rev-vdW-DF2 run on Mg2VBr6 (C2/m) finished: highest spin magnetic moment among all atomic sites = 2.616 μB
revTPSS run on SrRuFeO6 (P312) finished: highest spin magnetic moment among all atomic sites = 2.021 μB
PBE0 run on La2GaFeO6 (R-3) (remark: not the ground state) finished: highest spin magnetic moment among all atomic sites = 4.153 μB
r²SCAN+rVV10 run on MnWO4 (Cmcm) (remark: not the ground state) finished: highest spin magnetic moment among all atomic sites = 4.353 μB; vs observed: MnWO4 (P2/c): ordered moment 4.6 μB (for Mn, at a low temperature, by neutron powder diffraction, on a polycrystal)